DFT results

crystal; space group; case; method; remark; result; experiment
LaAu2Ge2; I4/mmm; -; revPBE+D3; -; energy of formation -0.62 eV per atom; -
CsCoF4; I4/mcm; -; HSE06; -; "sizes of the largest moments within atomic spheres (Co) 3.14 μB; sizes of the largest moments within atomic spheres (F) 0.16 μB"; -
Ti6CSe2; C2/m; -; r2SCAN; -; bulk modulus 147 GPa; -
Cr2AlB2 MAB phase; -; -; r2SCAN; With all its spins parallel, the crystal lies 4.6 meV per spin above this order in r2SCAN, which is far more than in the model. So its spins don't follow the model, and none of these values can be relied on; mean spins with what they induce (Cr) 0.78 μB; -
LaIrIn2; Cmcm; -; r2SCAN; -; mean interband ε2 from 800 to 2500 nm 23; -
C6H8Cl2N4O8; P21/c; -; r2SCAN+rVV10; -; "electrons per atom (filled shells, C 2p) 2.8; band centre from the valence band top (filled shells, C 2p) -5.11 eV; electrons per atom (filled shells, H 1s) 0.6; band centre from the valence band top (filled shells, H 1s) -7.71 eV; electrons per atom (filled shells, O 2p) 4.7; band centre from the valence band top (filled shells, O 2p) -3.20 eV"; -
Na2Mn(PO4)F; P21/c; -; r2SCAN+U; -; "Neel temperature 11 K; mean field temperature 31 K; Curie Weiss temperature -31 K; magnon bandwidth 3.2 meV; fastest magnon speed 1.3 km/s; slowest magnon speed 0.52 km/s"; -
YSc2Ag3; P4/mmm; -; r2SCAN; -; "elastic constant (C11) 110 GPa; elastic constant (C12) 69.2 GPa; elastic constant (C13) 68.1 GPa; elastic constant (C33) 115 GPa; elastic constant (C44) 38.6 GPa; elastic constant (C66) 42.7 GPa"; -
BiSnSbO6; P-31c; Al_{Sn}; r2SCAN with HSE06 band edges; further charges may be stable; transition level below conduction band (0/-1) 3.23 eV; -
GdPt2; Fd-3m; -; r2SCAN; -; net moment 2.38 μB per atom; net moment 2.33 μB/atom (roughly, by magnetic measurements)
Al5P2As3; Cm; -; HSE06; doubtful: it includes the strain energy of another functional's geometry; energy of formation -0.67 eV per atom; -
Ca2Pd3P4; I4/mmm; -; r2SCAN; -; "width of hyperbolic range 0.00 eV; mean interband ε2 from 800 to 2500 nm 28"; -
MoCoNi2; I-4m2; -; r2SCAN + spin-orbit coupling; -; "orbital moments (spins along c, Co) 0.054 μB; orbital moments (spins along a, Co) 0.052 μB"; -
InS; Pnnm; -; r2SCAN; -; bulk modulus 27 GPa; -
Mg2Co3CrS8; R-3m; for T = 300 K; r2SCAN; -; "cubic forces at classical thermal displacements percent of harmonic 15; four phonon percent of heat carrying phonons scattering 4; tunnelling percent of conductivity 1"; -
3R-MoS2; R3m; -; r2SCAN and r2SCAN+rVV10; -; highest polar longitudinal frequency 471 cm-1; -
inverse spinel MgGa2O4; Imma; Fe_{Mg}; r2SCAN with HSE06 band edges; -; emission width at 300 K (hole capture at charge 0) 0.61 eV; -
PbBiO(AsO4); C2/m; -; r2SCAN; -; "field gradient Vzz (As) -3.79 ×10²¹ V/m²; field gradient's asymmetry (As) 0.06; quadrupole coupling size (As) 28.5 MHz; highest NQR line (As) 14.3 MHz"; -
Na4SnO3; Cc; -; r2SCAN; -; mean electron mass 1.40 electron masses; -
SrPtAl; Pbcm; -; r2SCAN; -; "field gradient Vzz (Sr) -6.68 ×10²¹ V/m²; field gradient's asymmetry (Sr) 0.59; quadrupole coupling size (Sr) 49.2 MHz; highest NQR line (Sr) 7.97 MHz; field gradient Vzz (Al) -2.11 ×10²¹ V/m²; field gradient's asymmetry (Al) 0.35"; -
FePO4; P6422; -; r2SCAN+U; -; mean electron mass 17.00 electron masses; -
TlPrTe2; R-3m; holes; HSE06; -; "Seebeck coefficient at 300 K (doping 1e+18 per cm³) 288 μV/K; Seebeck coefficient at 300 K (doping 1e+19 per cm³) 118 μV/K; Seebeck coefficient at 300 K (doping 1e+20 per cm³) 35 μV/K"; -
L10 CuAu; P4/mmm; -; r2SCAN; -; net moment 0.00 μB per atom; -
hexagonal antiperovskite Ba3BiN; -; -; HSE06; -; computed least direct gap 1.41 eV; -